DFT results

## TiPtSi in F4̄3m, cubic, (001) plane strained biaxially by +1%
AM05 results
volume: 16.7 Å³ per atom

## antimony tritelluride (Sb₂Te₃) in I4₁md, tetragonal
PET-OMat-S (machine-learned potential) results
volume: 38.3 Å³ per atom
measured: Sb2Te3 (R-3m): volume 31.24 Å³/atom (diffraction)

## BiPuO₄ in I4₁/amd, tetragonal
r2SCAN+U results
volume: 13.3 Å³ per atom

## MnCrSe4 in C2/m
r2SCAN+rVV10 results
volume: 20.6 Å³ per atom

## Zr3Co2Ir in Cmmm
r2SCAN results
volume: 17.1 Å³ per atom

## Ca₂V₃O₈ in C2/m, monoclinic
r2SCAN results
volume: 12.0 Å³ per atom

## ordered Rb₀.₅Na₀.₅GaH₄ in R3̄, rhombohedral
r2SCAN results
volume: 15.2 Å³ per atom

## Ag5Pd5Sn2 in Pmmm
PBEsol results
volume: 16.4 Å³ per atom